DFT results

CB$_{4}$Cl$_{6}$O [R3m, No. 160], at 1.5 GPa / r2SCAN+D3(BJ) / average volume per atom: 19.2 Å3/atom [experimental value: CB4Cl6O (R3m) at ambient pressure: volume = 22.69 Å³/atom (292 K, diffraction)]
YbSi$_{3}$ [I4/mmm, No. 139] / r2SCAN meta-GGA / absorptive part of the interband relative permittivity at 0.5 eV: 70 / absorptive part of the interband relative permittivity at 0.75 eV: 56 / absorptive part of the interband relative permittivity at 1 eV: 58 / absorptive part of the interband relative permittivity at 1.25 eV: 53 / absorptive part of the interband relative permittivity at 1.5 eV: 38 / absorptive part of the interband relative permittivity at 2 eV: 32
RhV$_{3}$Nb$_{2}$ [P6$_{3}$/mmc, No. 194] / r2SCAN meta-GGA / elastic stiffness C11: 318 GPa / elastic stiffness C12: 150 GPa / elastic stiffness C13: 163 GPa / elastic stiffness C33: 350 GPa / elastic stiffness C44: 78.6 GPa
junction between PbTiO$_{3}$ and NaTa$_{0.75}$Nb$_{0.25}$O$_{3}$ on PbTiO$_{3}$(001) / a dielectric-dependent hybrid + spin-orbit coupling / E$_{v}$(PbTiO$_{3}$) - E$_{v}$(NaTa$_{0.75}$Nb$_{0.25}$O$_{3}$): 1.268 eV / calculated band gap of PbTiO$_{3}$: 2.467 eV / calculated band gap of NaTa$_{0.75}$Nb$_{0.25}$O$_{3}$: 3.913 eV
Ce4ThN5 [I4/m] / HSE06 hybrid DFT / calculated band-gap energy: 0.00 eV
BaPt2Sb2 [C2/m], (110) surface, ending in Sb over BaPtSb / r2SCAN meta-GGA / average surface stress (f$_{xx}$ + f$_{yy}$)/2 (positive in tension): 1.6 N/m
NbCoSr$_{4}$O$_{8}$ [Cmmm, No. 65], at 600 K / r2SCAN+U / κ$_{lat}$: 3.4 W/m·K / lattice contribution to thermal conductivity in the isotopically pure limit: 3.4 W/m·K / phonon thermal conductivity for a grain size of 100 nm: 2.7 W/m·K / lattice contribution to the thermal diffusivity: 1.2 mm²/s / isochoric heat capacity per unit volume: 2.90 MJ/(m³ K) / mode-heat-capacity-weighted average anharmonic linewidth as a percentage of frequency: 4.4
In$_{4}$Rh$_{2}$YLa [Amm2, No. 38] / r2SCAN meta-GGA / electric field gradient V$_{zz}$ at La: 5.41 ×10²¹ V/m² / electric field gradient asymmetry η at the lanthanum nucleus: 0.75 / magnitude of the La quadrupole coupling constant: 26.9 MHz / position of the highest-frequency peak in the lanthanum NQR spectrum: 5.43 MHz / electric field gradient V$_{zz}$ at Y: 9.23 ×10²¹ V/m² / electric field gradient asymmetry η at the yttrium nucleus: 0.82
antifluorite Na2S [Fm-3m] / r2SCAN meta-GGA / vibrational frequency with the highest IR intensity: 213 cm-1 / intensity of the strongest infrared line: 554 km/mol / infrared intensity sum: 554 km/mol / maximum polar-mode LO frequency ω$_{LO}$: 296 cm-1
AlMgSi(112) surface [Pnma, No. 62] / DFT (PBEsol) / electron work function: 3.99 eV
Cu$_{2}$MgSr [P4/mmm, No. 123] / PET-OMat-S (machine-learned potential) / average volume per atom: 21.0 Å3/atom
TiFeTl$_{2}$O$_{6}$ [R3, No. 146] / r2SCAN+U / average volume per atom: 11.9 Å3/atom